Computed values

- Se (space group R-3): the RPA on formation and cohesion (on r2SCAN's orbitals) cohesive energy in the random-phase approximation 2.36 eV per atom, RPA energy of formation ΔEf 0.01 eV per atom [measured: Se (P21/c): formation enthalpy 2.151 kJ/mol (0 K, evaluated calorimetry); Se (P3121): cohesive energy 227.1 kJ/mol, or 2.354 eV per atom (atomisation enthalpy at 298 K)]
- Cu2IBr (space group C2/m): the RPA on formation and cohesion (on r2SCAN's orbitals) cohesive energy in the random-phase approximation 2.55 eV per atom, RPA energy of formation ΔEf -0.33 eV per atom
- monoclinic Nb6C5 (space group C2/m): the RPA on formation and cohesion (on r2SCAN's orbitals) cohesive energy in the random-phase approximation 7.74 eV per atom, RPA energy of formation ΔEf -0.72 eV per atom
- Ru3Si (space group P4/mmm, tetragonal): the RPA on formation and cohesion (on r2SCAN's orbitals) cohesive energy in the random-phase approximation 6.26 eV per atom, RPA energy of formation ΔEf -0.21 eV per atom